As measured, BP (F-43m) has a smallest direct gap of 4.25 eV (film, photo- and electroreflectance). We ran GW (G₀W₀@PBEsol) on zinc blende boron monophosphide ([111] axis strained uniaxially by -1.2%) and found that its theoretical Eg (direct) is 4.167 eV.